| Crystal | Space group | System | measured | Functional | Remark | Result |
|---|---|---|---|---|---|---|
| NaErS₂O₈ | P2₁/m | temperature: 300 K | - | DFT-r2SCAN | - | median mean free path Λ of thermal energy carriers 11 nm; median speed of heat-carrying phonons 2.3 km/s; median phonon lifetime (heat-carrying modes) 4.4 ps |
| NiIrBa₂O₆ | Fm-3m | - | - | DFT-PBEsol | doubtful | mean density of states in a window of roughly ±0.2 eV centred on E_F 0.357 states/eV per atom; VRH shear modulus G 69.66 GPa; aggregate Young's modulus Y (VRH) 180.9 GPa; single-crystal elastic constant C11 219.3 GPa; single-crystal elastic constant C12 114.5 GPa; largest single-site spin moment (m_max) 1.636 Bohr magnetons |
| ZnPd₂Mg₃ | P4/mmm | - | - | DFT-r2SCAN | - | hyperbolic bandwidth 0.00 eV; mean interband ε″ (800–2500 nm) 37 |
| Y3Co4Ga4 | I-43m | - | - | r2SCAN+SOC | - | m_orb(Co) for M ∥ [1 0 −1] 0.060 Bohr magnetons; m_orb(Co) for M ∥ [101] 0.061 Bohr magnetons |
| Sn₄Ir₂Sr₃ | C2/m | - | - | DFT-r2SCAN | - | Ir 5d orbital occupancy per atom 8.3; iridium 5d band centre (filled states only, Fermi level at zero) -2.46 eV; Sn 5s orbital occupancy per atom 1.6; tin 5s band centre (filled states only, Fermi level at zero) -7.53 eV; Sn 5p orbital occupancy per atom 3.1; tin 5p band centre (filled states only, Fermi level at zero) -2.57 eV |
| LaCoPO (lanthanum cobalt oxyphosphide) | P4/nmm | - | saturation moment per atom = 0.075 μB (1111-type tetragonal, powder, 5 K, SQUID dc magnetization) | r2SCAN+SOC | - | μ₀M_spin 0.11 T |
| Xe (xenon) | Im-3m | pressure: 1.5 GPa | Xe (solid, Fm-3m) at ambient pressure: band gap = 9.28 eV (exciton absorption spectrum) | DSH | - | calculated minimum direct energy gap 9.625 eV |
| Zn₂SrAs₂ | Pnma | - | - | DFT-HSE06 | - | calculated band-gap energy 1.11 eV |